Values from experiment

compound & method & conventional cell volume [Å³] \\
\hline
LaN (Fm-3m, Z = 4, diffraction) & experiment & 148 \\